ZnGaAlTe4 in I-4 | r²SCAN+rVV10 | n-type DOS effective mass: 0.34 mₑ | effective density of states at the conduction band edge at 300 K: 4.9e+18 cm^-3 | gap to the next-higher conduction band: 0.89 eV | hole effective mass mp*: 0.53 mₑ | DOS effective mass m*_DOS (holes): 1.4 mₑ | VB effective density of states at 300 K: 4.1e+19 cm^-3
BaSrAu in I4mm | r²SCAN+rVV10 | CIE L*: 82 | a* coordinate in CIELAB color space: 0.00 | CIELAB b*: 18 | chroma (C*ab): 18
LaAgCdSb2 in P3m1, under an applied pressure of 1 GPa | r2SCAN (remark: without LO-TO splitting) | maximum zone-center phonon frequency (no LO-TO splitting): 147 1/cm
Ba3SnO in Imma, (101)-oriented surface, a half-occupied layer of Ba termination above Ba2Sn2 | r²SCAN+rVV10 | vacuum work function: 2.3 eV
Ba4Pd4Ga in P42/n | r2SCAN | electric field gradient (EFG) Vzz at barium nuclei: -11.1 ×10²¹ V/m² | EFG asymmetry parameter η at the Ba site: 0.17 | magnitude of the Ba quadrupole coupling constant: 63.5 MHz | highest NQR transition frequency for Ba: 31.9 MHz | electric field gradient (EFG) Vzz at palladium nuclei: -10.7 ×10²¹ V/m² | EFG asymmetry parameter η at the Pd site: 0.57
MnAsS in Pmn2_1 | r2SCAN | Mn 3d orbital occupancy per atom: 5.4 | EF-referenced center of mass of the occupied Mn 3d partial DOS: -3.70 eV | As 4s orbital occupancy per atom: 1.8 | EF-referenced center of mass of the occupied As 4s partial DOS: -11.19 eV | As 4p orbital occupancy per atom: 3.5 | EF-referenced center of mass of the occupied As 4p partial DOS: -3.73 eV
Sr3P2 in I-42d, 300 K | r²SCAN+rVV10 | median free path ℓ of the phonons that carry heat: 36 nm | median vg of heat-carrying phonons: 2.3 km s⁻¹ | median relaxation time of heat-carrying phonons: 13 ps
NaSr3Be3(BO3)3F4 in R3m | r2SCAN | volume: 12 A^3/atom [experimental value: volume 11.38 Å³/atom (93 K, diffraction)]
largely disordered Ba3Nb on amorphous ZrO2 with 4.5 O/nm² between them | r²SCAN with HSE06 band edges (remark: a learned potential made the glass; doubtful) | hole barrier height: 4.385 eV
In0.3125Al0.6875As–In0.0625Al0.625Ga0.3125As heterointerface, pseudomorphic on In0.5625Al0.4375P(110) | HSE06 + spin-orbit coupling | conduction band offset (In0.0625Al0.625Ga0.3125As relative to In0.3125Al0.6875As): 0.164 eV | valence band offset (In0.3125Al0.6875As relative to In0.0625Al0.625Ga0.3125As): 0.0798 eV | calculated band gap of In0.3125Al0.6875As: 1.71 eV | calculated band gap of In0.0625Al0.625Ga0.3125As: 1.95 eV
Ti2Rh5Ga in Pbam | r2SCAN | imaginary part of the interband dielectric function at 0.5 eV: 65 | imaginary part of the interband dielectric function at 0.75 eV: 42 | imaginary part of the interband dielectric function at 1 eV: 33 | imaginary part of the interband dielectric function at 1.25 eV: 27 | imaginary part of the interband dielectric function at 1.5 eV: 28 | imaginary part of the interband dielectric function at 2 eV: 37
rhombohedral CrCl3 in R-3 | HSE06 | calculated min. direct gap: 3.93 eV [experimental value: optical gap 1.76 eV (single crystal, low-temperature absorbance)]
Hf2Ni2GaBi in P-4m2, on the lattice of Hf2Pt2GaBi | QSGW | calculated energy band gap: 0.3 eV
MgCd3Te4 in P-43m, In on Cd's site | DD-RSH-CAM (remark: further charges may be stable) | donor level (+1/0) above Ev: 2.30 eV | donor level (+1/0) below Ec: 0.16 eV | acceptor level (0/-1) above Ev: 2.33 eV | acceptor level (0/-1) below Ec: 0.13 eV
ordered HfSn0.5Ge0.5O4 in Cmmm | PBEsol (remark: without LO-TO splitting) | maximum zone-center phonon frequency (no LO-TO splitting): 781 1/cm
Zr2TcIn in Fm-3m | r²SCAN+rVV10 | G-modulus: 40 GPa | E-modulus: 111 GPa
ThCoGa in P-62m | r2SCAN | calculated energy band gap: 0.0 eV
Ca2LaNbO6 in Pc, La on Ca's site, site 2a at 0 0.19 0 | r²SCAN with HSE06 band edges (remark: further charges may be stable) | donor level (+1/0) above Ev: 4.22 eV | donor level (+1/0) below Ec: 0.88 eV
BaLaScHfO6 in R3 | HSE06+BSE (remark: doubtful) | Eb (lowest direct exciton): 0.726 eV | lowest bright exciton energy: 5.319 eV | 589 nm refractive index with excitonic contributions included: 2.143
ZnTe, missing zinc atom (v_Zn) | r2SCAN | acceptor level (0/-1) above Ev: 0.15 eV | double acceptor level (-1/-2) above Ev: 0.34 eV
ordered K2.5Na0.5CeS3O12 in C2/m | r²SCAN+U | ΔEf: -2.3 eV/atom
Rh3PtGa2 in Pmc2_1 | r2SCAN | mean atoms-in-molecules (AIM) basin volume for Rh: 15.4 Å3 | mean atoms-in-molecules (AIM) basin volume for Pt: 17.1 Å3 | mean atoms-in-molecules (AIM) basin volume for Ga: 10.4 Å3
thermessaite (K2Al(SO4)F3) | r2SCAN | bulk modulus divided by modulus of rigidity: 1.80 | longitudinal sound velocity vL: 4.83 km s⁻¹ | shear wave velocity: 2.73 km s⁻¹ | vm: 3.04 km s⁻¹ | T_Debye: 375 K | minimum phonon thermal conductivity: 0.98 W/m·K
La2InSi2 in P4/mbm | r2SCAN | G-modulus: 36.5 GPa | E-modulus: 91.5 GPa | negative ratio of transverse to axial strain: 0.25 | D_calc: 5.82 g/cm³ | bulk modulus of elasticity: 59.2 GPa | AU: 1.6